formula & space group & case & theory & result & measured \\
\hline
Ba3ZnO4 & R-3c & - & r2SCAN & bulk modulus divided by modulus of rigidity 2.28; longitudinal sound velocity 4.51 km/s; transverse speed of sound 2.37 km/s; average acoustic velocity 2.65 km/s; T_Debye 298 K; κ_L,min 0.73 W/(m K) & - \\
CsAuSe3 & C2/c & electrons & HSE06 with spin–orbit coupling & thermopower at 600 K for a doping level of 1e+18 cm⁻³ -501 μV K⁻¹; thermopower at 600 K for a doping level of 1e+19 cm⁻³ -310 μV K⁻¹; thermopower at 600 K for a doping level of 1e+20 cm⁻³ -162 μV K⁻¹; thermopower at 600 K for a doping level of 1e+21 cm⁻³ -88 μV K⁻¹ & - \\
C15 GdFe2 & Fd-3m & - & r2SCAN & calculated bandgap energy 0.0 eV & - \\
strontium indium oxide & Fd-3m & - & MACE-MPA-0 (machine-learned potential) & average volume per atom 16 Å³/atom & SrIn2O4 (Pnma): volume 13.10 Å³/atom (diffraction) \\